Calculations on defect chalcopyrite MnGa<sub>2</sub>Se<sub>4</sub> with hybrid DFT (HSE06) yield a calculated electronic band gap of 2.74 eV. As measured, MnGa2Se4 (I-4) has a band gap of 2.67 eV (defective chalcopyrite, single crystal, 0 K, temperature-dependent optical absorption).

With DFT (r2SCAN), we obtain for MoN (space group P6<sub>3</sub>/mmc, #194) (biaxial ε<sub>∥</sub> = +2%, (0001) plane) a calculated electronic band gap of 0.00 eV. In the lab, unstrained MoN (hexagonal, ordered, P63mc) shows a band gap of 0 eV (a metal, no gap).

With r2SCAN+rVV10, we obtain for Y<sub>3</sub>Si<sub>3</sub>Cl<sub>2</sub> (space group C2/m, #12) a density of 4.04 g cm⁻³, a formation energy with respect to competing phases of 16 meV atom⁻¹, a cohesive energy (E<sub>coh</sub>) of 5.20 eV per atom and a density of states at the Fermi level of 0.32 per eV per atom.

With DFT (PBE), we obtain for NbOBr<sub>2</sub> (space group C2, #5) an atomic volume of 27.4 Å3/atom.

Calculations on a 2D form of HfSn<sub>2</sub>S<sub>6</sub> (space group C2/m, #12) (1-layer-thick film) with PBE+D3(BJ) yield a cleavage energy E<sub>cl</sub> of 0.33 J/m².

Calculations on KAu<sub>3</sub>Se<sub>2</sub> (space group P-3m1, #164) with hybrid DFT (HSE06) yield a calculated minimum direct energy gap of 2.64 eV, a density of 7.11 g cm⁻³ and a formation energy with respect to competing phases of -40 meV atom⁻¹.

Calculations on cubic diamond (C) with GFN1-xTB (tight binding) yield an atomic volume of 5.6 Å3/atom. As measured, it has a volume of 5.67 Å³/atom (diffraction).

Calculations on perovskite CsCaF<sub>3</sub> with DFT (PBE) yield a m<sub>e</sub>* of 0.46 m_0.

With a learned potential, Reuss's bound at 300 K, on a structure that the potential relaxed and DFT didn't, we obtain for Zr<sub>5</sub>Pb<sub>3</sub>P (space group P6<sub>3</sub>/mcm, #193) a bulk modulus in the Reuss approximation at 300 K computed with a machine-learned force field of 109.3 GPa.

With DFT (PBE), we obtain for Na4H3Cl (space group Pm-3m) a speed of sound (longitudinal, polycrystalline) of 5.430 km s⁻¹, an aggregate shear-wave velocity V<sub>S</sub> of 3.290 km s⁻¹ and a θ<sub>D</sub> from elastic constants of 414.4 K.

Calculations on Pb2SnSTe2 (space group P-3m1) with hybrid DFT (HSE06) yield a calculated direct gap E<sub>g</sub>,dir of 0.589 eV.

Calculations on tetragonal double perovskite Sr<sub>2</sub>ZnWO<sub>6</sub> with HSEsol yield a ΔE<sub>f</sub> of -2.60 eV per atom.

With the RPA on formation and cohesion (on PBE's orbitals), we obtain for NbAs (space group P-6m2, #187) a formation energy E<sub>f</sub> at the RPA level of -0.78 eV per atom and a RPA cohesive energy of 5.60 eV per atom.

Calculations on Rb5LiO2S (space group P4/mmm) with G0W0@r2SCAN, before the exciton yield a calculated QP gap E<sub>g</sub> (G₀W₀, no e–h interaction) of 2.66 eV.

With DFT-LDA, we obtain for BaAu<sub>2</sub> (space group P6/mmm, #191) (biaxial ε<sub>∥</sub> = +0.5%, (10-10) plane) a N(E) within ~0.2 eV of E<sub>F</sub> of 0.336 states/eV per atom and a Fermi velocity averaged over the Fermi surface of 6.078 10⁵ m/s.

Calculations on Mn3PtBe (space group I4mm) with DFT (r2SCAN) (remark: the magnetic order is undecided) yield a maximum local moment m<sub>max</sub> of 3.85 μB, a volume magnetization μ<sub>0M</sub> of 0.00 T, a Fermi-level spin polarization magnitude of 0.0 % and a FM stabilisation energy against the most favourable competing order of -77 meV per magnetic atom.